DFT results

[HSE] V5Al in Cmmm, at 10 GPa: computed bandgap energy = 0.0 eV
[HSE] Zn₃CdS₄ in P6₃mc, #186: computed bandgap energy = 3.0 eV; vs measured: Cd0.25Zn0.75S (alloy, P63mc): band gap = 3.2 eV (film, optical absorption)
[HSE] orthorhombic CaHfO₃: computed bandgap energy = 6.2 eV
[r²SCAN+rVV10] C₁₈H₂₂CoN₄O₁₆ in P1̄, #2: computed bandgap energy = 0.5 eV
[HSE] CuAg₃Sn₂S₄Se₂ in P1, #1: computed bandgap energy = 0.9 eV
[r²SCAN+rVV10] BaGaBi₃ in Pmn2₁, #31: computed bandgap energy = 0.0 eV
[vdW-DF-cx] Ta₈Nb₃ in C2/m, #12: computed bandgap energy = 0.0 eV
[HSE] argyrodite Li₆PS₅Cl: computed bandgap energy = 3.5 eV; vs measured: band gap = 3.88 eV (powder, UV-vis diffuse reflectance)
[RS-DDH] Sc₄SiGeO₁₀ in I4̄m2, #119, +1.5% [110]/[001] shear strain: computed bandgap energy = 5.4 eV
[HSE] CsHgScF₆ in P312, #149: computed bandgap energy = 5.4 eV
[r²SCAN] NiPdPt₂ in P4/mmm, #123: computed bandgap energy = 0.0 eV
[B1WC] CoSiO3 in Pmma: computed bandgap energy = 2.8 eV
[HSE] TaPd in P4/nmm, +2% uniaxial strain along [100], other dimensions held: computed bandgap energy = 0.0 eV
[r²SCAN+rVV10] BaIrZn₃ in Imma, #74: computed bandgap energy = 0.0 eV
[DFT-LDA] MoPb₂ in I4/mcm, #140: computed bandgap energy = 0.0 eV
[GW (G0W0 from r²SCAN)] VOCl in Pmmn: computed bandgap energy = 2.2 eV; vs measured: band gap = 2.1 eV
[vdW-DF3-opt1] PdNiSn₄ in P4/mmm, #123, under 2 GPa pressure: computed bandgap energy = 0.0 eV
[B3LYP] downeyite (SeO₂): computed bandgap energy = 5.3 eV
[HSE] cubic BaSnO₃: computed bandgap energy = 2.5 eV; vs measured: band gap = 2.99 eV (cubic perovskite, single crystal, 300 K, optical absorption)
[HSE] BaPdC2 in P41: computed bandgap energy = 1.8 eV
[HSE] Li3PaV2Te6 in C2/m: computed bandgap energy = 1.9 eV
[HSE12s] Pd₂Au₆Al in C2/m, #12, (110)-oriented surface, 11.6 Å slab: computed bandgap energy = 0.0 eV
[HSE] Tl4Y3UTe8 in R-3m: computed bandgap energy = 1.1 eV
[vdW-DF-C09] KOsF₆ in R3̄, #148: computed bandgap energy = 1.0 eV